First-principles data

As measured, Rb2NaMnO4 (P21/m) has a = 5.908, b = 5.982, c = 7.95 Å (on the paper's own axes). According to HSE06, Rb2NaMnO4 in P21/m has a lattice constant a of 5.979 Å, a lattice constant b of 6.011 Å, a lattice constant c of 7.881 Å, a density of 3.672 g/cm³, a mean distance to the nearest neighbour of 2.051 Å and a β of the conventional cell of 92.77 °.

According to HSE06, a (111)-oriented surface of Ba2LaInSe4 in P2/m (top layer Se, then Ba2LaInSe2, from the bulk band edges) has a surface ionization energy of 3.42 eV.

At the r2SCAN+rVV10 level, AgGa(IO3)4 in P-1 shows a field gradient Vzz (Ag) of 4.99 ×10²¹ V/m², a field gradient's asymmetry (Ag) of 0.81, a field gradient Vzz (Ga) of -2.72 ×10²¹ V/m², a field gradient's asymmetry (Ga) of 0.54, a quadrupole coupling size (Ga) of 11.2 MHz and a highest NQR line (Ga) of 5.89 MHz.

At the r2SCAN+rVV10 level, Ca4AsS2Br in I4/mmm shows a mean Bader charge (Ca) of 1.48 e, a mean Bader charge (As) of -1.98 e, a mean Bader charge (S) of -1.54 e and a mean Bader charge (Br) of -0.87 e.